First-principles data

TiTa2Mo in Fm-3m | r²SCAN | lattice constant a 6.484 Å | density 12.32 g/cm³ | mean distance to the nearest neighbour 2.808 Å
PtV2S6, Sn substituting for V in a sheet, 1 in 6 | r²SCAN | lattice constant a 3.171 Å | lattice constant b 18.02 Å | height between the outermost atoms 3.673 Å | mean distance from the doped site to its 7 nearest neighbours 2.607 Å | change in area per atom 3.802 %
LaRh in Cmcm | r²SCAN+D3 | lattice constant a 3.948 Å | lattice constant b 11.366 Å | lattice constant c 4.120 Å
Pd$_9$CuSn$_2$ in P4/mmm, As-on-Sn substitution, 1 in 4 | r²SCAN | lattice constant a 3.956 Å | lattice constant c 11.75 Å | mean distance from the doped site to its 12 nearest neighbours 2.828 Å | change in volume per atom -0.611 %
InGaZnO4 in R3m, +2% uniaxial strain along [0001] | r²SCAN | lattice constant a 3.291 Å | lattice constant c 26.28 Å | density 6.345 g/cm³ | mean distance to the nearest neighbour 1.991 Å | shortest distance from Ga to its first shell of neighbours 1.900 Å | longest distance from Ga to its first shell of neighbours 1.992 Å [experiment: InGaZnO4 (R-3m): density 6.1 g/cm³ (single crystal, epitaxial film, X-ray reflectivity)]
La2BiO2 in I4/mmm, Ga substituting for Bi, 1 in 5 | r²SCAN | lattice constant a 4.072 Å | lattice constant c 14.21 Å | mean distance from the doped site to its 20 nearest neighbours 3.915 Å | change in volume per atom -0.440 %
TaCo$_3$ in I4/mmm | GGA-PBEsol | lattice constant a 3.606 Å | lattice constant c 14.37 Å | density 12.71 g/cm³ | mean distance to the nearest neighbour 2.538 Å | mean distance from Ta to its 12 nearest neighbours 2.547 Å [experiment: TaCo3 (α, Cu3Au type, Pm-3m): density 12.25 g/cm³ (X-ray density, metastable phase, X-ray diffraction)]
In$_3$GaAl$_2$P$_6$ in Cm | r²SCAN | lattice constant a 17.55 Å | lattice constant b 4.014 Å | lattice constant c 8.036 Å
NiAs-type SnCu in P6$_3$/mmc | r²SCAN | lattice constant a 4.147 Å | lattice constant c 5.008 Å | density 8.116 g/cm³ | mean distance to the nearest neighbour 2.603 Å | shortest distance from Sn to another atom 2.702 Å [experiment: a = 4.198, c = 5.096 Å (NiAs type, 298 K)]
SbSBr in Pnma | RPBE (remark: it relaxed far from the starting structure) | lattice constant a 10.681 Å | lattice constant b 4.087 Å | lattice constant c 11.447 Å [experiment: a = 8.178, b = 3.934, c = 9.7 Å (diffraction, on the paper's own axes)]
TiCrNb$_2$C$_4$ in C2/m | GGA-PBEsol | lattice constant a 10.01 Å | lattice constant b 3.090 Å | lattice constant c 5.309 Å | density 6.852 g/cm³ | mean distance to the nearest neighbour 2.131 Å | β of the conventional cell 99.92 °
In$_2$Ga$_5$AlP$_8$ in P3m1 | r²SCAN | lattice constant a 3.923 Å | lattice constant c 25.97 Å | density 4.093 g/cm³ | mean distance to the nearest neighbour 2.393 Å
CaPdNi$_3$B in P6/mmm | r²SCAN | lattice constant a 5.072 Å | lattice constant c 7.037 Å
RbInAs in C2/m, Pb substituting for In, 1 in 12 | r²SCAN | lattice constant a 11.41 Å | lattice constant b 4.475 Å | lattice constant c 8.095 Å | mean distance from the doped site to its 4 nearest neighbours 2.937 Å | change in volume per atom 1.481 %
Ba$_2$Cu$_3$S$_5$ in Cmmm | r²SCAN | lattice constant a 4.630 Å | lattice constant b 23.79 Å | lattice constant c 4.355 Å | density 4.331 g/cm³ | mean distance to the nearest neighbour 2.431 Å
Ti2GaC MAX phase in P63/mmc, W substituting for Ga, 1 in 8 | r²SCAN | lattice constant a 3.053 Å | lattice constant c 13.38 Å | mean distance from the doped site to its 12 nearest neighbours 2.925 Å | change in volume per atom -0.806 %